Within r²SCAN, Ta2O5 (Cmmm) (+2% biaxial strain in the (001) plane) is found to have a theoretical bandgap of 2.63 eV. When unstrained Ta2O5 (Amm2) is measured, the band gap is 4.0 eV (powder, diffuse reflectance). hexagonal yttrium disilicide (YSi2) (#191) (uniaxial strain ∥ [0001]: -1%) was studied in GGA-PBEsol, where its density of states within about 0.2 eV of the Fermi energy equals 0.579 states/eV per atom, its Fermi-surface average of vF equals 6.918 10⁵ m/s, its E_strained − E_unstrained equals 0.714 meV per atom and its longitudinal stress in uniaxial tension (+) or compression (−) equals -1.271 GPa. tetragonal Ni5SiTe2 (#139) was studied in r2SCAN+rVV10, where its modulus of rigidity (G) equals 39.4 GPa, its Young's modulus equals 94.8 GPa, its Poisson's ratio equals 0.20, its crystal density equals 7.70 g cm⁻³, its bulk modulus B equals 49.7 GPa and its universal anisotropy equals 1.1. orthorhombic magnesium selenate (MgSeO4) (#63) was studied in r²SCAN, where its vibrational free energy F_vib at T = 50 K equals 79 meV per atom, its vibrational free energy F_vib at T = 100 K equals 78 meV per atom, its vibrational free energy F_vib at T = 200 K equals 70 meV per atom, its vibrational free energy F_vib at T = 298 K equals 56 meV per atom, its vibrational free energy F_vib at T = 600 K equals -22 meV per atom and its vibrational free energy F_vib at T = 1000 K equals -179 meV per atom. Within r²SCAN, monoclinic Y6P2SeS3 (#12) is found to have a modulus of rigidity (G) of 58.2 GPa, a Young's modulus of 144 GPa, a Poisson's ratio of 0.24, a crystal density of 4.80 g cm⁻³, a bulk modulus B of 90.7 GPa and a universal anisotropy of 0.85. Within r²SCAN, C15 LaMg2 (#227) is found to have a formation energy of -0.15 eV atom⁻¹. Within r²SCAN, afwillite (Ca3Si2O6(OH)2·2H2O) is found to have an elastic modulus c46 of -4.6 GPa. orthorhombic YIrIn4 (#51) was studied in r²SCAN, where its plasma frequency equals 2.15 eV, its vF,rms equals 3.62 ×10⁵ m/s, its electrical resistivity times electron MFP equals 44.4 ×10⁻¹⁶ Ω m², its smallest principal plasma frequency equals 2.08 eV, its Drude plasma energy (maximum over directions) equals 2.22 eV and its ρ0λ along the best axis equals 42.3 ×10⁻¹⁶ Ω m². Within r²SCAN, monoclinic LuY3O6 (#5) is found to have a ⟨V_Bader⟩(Lu) of 12.5 Å^3, a ⟨V_Bader⟩(Y) of 12.9 Å^3 and a ⟨V_Bader⟩(O) of 15.9 Å^3. Electrons as charge carriers in rhombohedral holmium oxyfluoride was studied in r2SCAN with spin–orbit coupling, where its peak relaxation-time-normalized power factor at 300 K equals 19 ×10¹⁰ W/(m K² s), its peak relaxation-time-normalized power factor at 600 K equals 35 ×10¹⁰ W/(m K² s) and its peak relaxation-time-normalized power factor at 900 K equals 49 ×10¹⁰ W/(m K² s). rhombohedral Tl3LuCd4Zn6Mn2Sc2S18 (#166) was studied in r²SCAN, where its crystal density equals 4.94 g cm⁻³, its E_compound − E_competing phases equals 27 meV per atom, its cohesive energy equals 3.68 eV atom⁻¹ and its density of states at the Fermi level equals 0.00 per eV per atom. Within r²SCAN, orthorhombic Co5Pt (#65) is found to have a plasma frequency of 6.48 eV, a vF,rms of 5.30 ×10⁵ m/s, an electrical resistivity times electron MFP of 7.74 ×10⁻¹⁶ Ω m², a smallest principal plasma frequency of 6.31 eV, a Drude plasma energy (maximum over directions) of 6.66 eV and a ρ0λ along the best axis of 7.26 ×10⁻¹⁶ Ω m². Within r2SCAN+rVV10, triclinic Sr2C2I (#2) is found to have an Im ε_inter at ħω = 3 eV of 1.5 and an Im ε_inter at ħω = 5 eV of 1.5. triclinic Ag2BiS3(-121) surface (#2) (terminated by 3 S, with Ag4Bi2 beneath) was studied in r²SCAN, where its work function φ equals 5.47 eV. Within r2SCAN+rVV10, Cmcm TiSi2(010) on R-3c InF3(01-12), fit 4 is found to have a shortest interatomic distance across the interface of 1.89 Å and an interface dipole of -2.10 eV. monoclinic CrMn4Ga (#12) was studied in r²SCAN, where its modulus of rigidity (G) equals 57.3 GPa, its Young's modulus equals 141 GPa, its Poisson's ratio equals 0.23, its crystal density equals 6.49 g cm⁻³, its bulk modulus B equals 86.1 GPa and its universal anisotropy equals 1.7. langasite-type BTGS was studied in r²SCAN, where its formation energy equals -2.91 eV atom⁻¹. Within r²SCAN, orthorhombic Hf2CuPd (#25) ((3,3) superlattice) is found to have a crystal density of 12.55 g cm⁻³, a mean nearest-neighbor separation of 2.706 Å, a unit cell dimension a of 3.332 Å, a b-axis lattice constant of 9.953 Å, a lattice constant c of 6.304 Å and an average distance from Pd to its 14 nearest neighbors of 3.007 Å. tetragonal LiAcPt2In (#119) was studied in r²SCAN, where its ⟨V_Bader⟩(Li) equals 3.5 Å^3, its ⟨V_Bader⟩(Ac) equals 24.2 Å^3, its ⟨V_Bader⟩(Pt) equals 29.1 Å^3 and its ⟨V_Bader⟩(In) equals 22.7 Å^3. Within r2SCAN shifted to the HSE06 gap, rhombohedral Sr3NpO6 (#148) is found to have an absorption threshold for vertical transitions at α = 1 μm⁻¹ of 5.35 eV, a theoretical excess of the optical onset over the energy gap of 0.94 eV, an absorption threshold for vertical transitions at α = 10 μm⁻¹ of 5.48 eV, an α at 589 nm (direct transitions only) of 0.00 per μm and an ideal PCE at 0.5 μm absorber thickness (direct transitions only) of 0.0 %. Within HSE06 with spin–orbit coupling, electrons as charge carriers in tetragonal Zn2SnSiAs4 (#121) is found to have a peak relaxation-time-normalized power factor at 300 K of 4.6 ×10¹⁰ W/(m K² s), a peak relaxation-time-normalized power factor at 600 K of 16 ×10¹⁰ W/(m K² s) and a peak relaxation-time-normalized power factor at 900 K of 36 ×10¹⁰ W/(m K² s). rhombohedral NH4MnAs3S6 (#146) was studied in r²SCAN, where its pressure derivative of the band gap equals -145 meV/GPa, its theoretical change in band gap per unit volumetric strain equals 2.86 eV, its theoretical derivative of the smallest direct gap with respect to ln V equals 3.05 eV, its relative change in magnetic moment per unit volumetric strain, (dM/M)/(dV/V) equals 0.05 and its bulk modulus B equals 19.8 GPa. orthorhombic Co6In5Al (#65) was studied in GGA-PBEsol, where its volume equals 14.0 A^3/atom. orthorhombic VCoP (#62) was studied in r²SCAN, where its electron occupation of the 3d subshell per vanadium atom equals 4.1, its mean energy of the filled vanadium 3d states measured from the Fermi level equals -2.27 eV, its electron occupation of the 3d subshell per cobalt atom equals 7.9, its mean energy of the filled cobalt 3d states measured from the Fermi level equals -2.53 eV, its electron occupation of the 3p subshell per phosphorus atom equals 3.8 and its mean energy of the filled phosphorus 3p states measured from the Fermi level equals -5.65 eV.